DFT results

MACE-MPA-0 (machine-learned potential) predicts that InGaPAs [Cm] (+2% uniaxial strain along [001]) has a mean atomic volume of 25.4 Å3/atom.
DFT (r2SCAN) gives Na2VAs2 [Ibam] a mean atomic volume of 24.1 Å3/atom.
PBEsol+D3 predicts that orthorhombic ordered In0.75Al0.25Sb0.75As0.25 [Pmm2] has a mean atomic volume of 30.7 Å3/atom.
DFT (r2SCAN) predicts that monoclinic Mg3NiIn intermetallic [C2/m] has a mean atomic volume of 21.1 Å3/atom.
DFT (r2SCAN) predicts that cubic PtMgIn intermetallic [F-43m] has a mean atomic volume of 21.0 Å3/atom.
SevenNet-0 (machine-learned potential) predicts that Ta3NbCr2 [P4/mmm] has a mean atomic volume of 16.2 Å3/atom.
DFT (r2SCAN) predicts that tetragonal LaAcAs2O8 [I-4m2] has a mean atomic volume of 15.6 Å3/atom.
MS-B86bl gives tetragonal yttrium scandium indium nitride YSc2InN [P4/mmm] (+1.5% uniaxial strain along [110]) a mean atomic volume of 19.8 Å3/atom.
DFT (r2SCAN) predicts that rhombohedral CoAg intermetallic [R-3m] (-0.8% biaxial strain in the (0001) plane) has a mean atomic volume of 14.2 Å3/atom.
SevenNet-0 (machine-learned potential) predicts that cubic ordered Mg0.5Zn0.5Pd [Pm-3m] has a mean atomic volume of 15.3 Å3/atom.
MACE-MPA-0 (machine-learned potential) predicts that orthorhombic lanthanum aluminum silicide La2AlSi [Amm2] has a mean atomic volume of 26.9 Å3/atom.
r2SCAN+rVV10 predicts that monoclinic cesium erbium indium bromide Cs2ErInBr6 [C2/c] has a mean atomic volume of 37.0 Å3/atom.
DFT (LDA) gives trigonal PbInIO6 [P312] a mean atomic volume of 14.5 Å3/atom.
PET-OMat-S (machine-learned potential) predicts that trigonal Cd6S4SeTe [P3m1] has a mean atomic volume of 28.3 Å3/atom.
DFT-PBEsol predicts that Sr2Mg2ZnAu3Ga4 [Cm] has a mean atomic volume of 20.9 Å3/atom.
hybrid DFT (HSE06) predicts that rhombohedral sodium lanthanum selenide NaLaSe2 [R-3m] has a mean atomic volume of 28.6 Å3/atom.
DFT (r2SCAN) predicts that L21 GaIr2Mn has a mean atomic volume of 13.9 Å3/atom.
DFT (r2SCAN) predicts that ZnInON [Pmc21] has a mean atomic volume of 13.8 Å3/atom.
DFT (r2SCAN) predicts that orthorhombic AlZnON [Pna2_1] has a mean atomic volume of 11.1 Å3/atom.
HSE06+D3 predicts that rhombohedral Bi2Pb3Po2S4 [R-3m] has a mean atomic volume of 27.8 Å3/atom.
hybrid DFT (HSE06) gives monoclinic MgGe4O9 [C2] a mean atomic volume of 11.5 Å3/atom.
SevenNet-0 (machine-learned potential) predicts that high-temperature tetragonal niobyl phosphate has a mean atomic volume of 12.7 Å3/atom. Measurements on NbPO5 (P4/n) find a volume of 11.97 Å³/atom (diffraction).
hybrid DFT (HSE06) gives Sr3La3Al3Ti2ReO18 [Cm] a mean atomic volume of 11.4 Å3/atom.
PBEsol+D3(BJ) predicts that orthorhombic BaMgZnGa2 intermetallic [F222] has a mean atomic volume of 21.9 Å3/atom.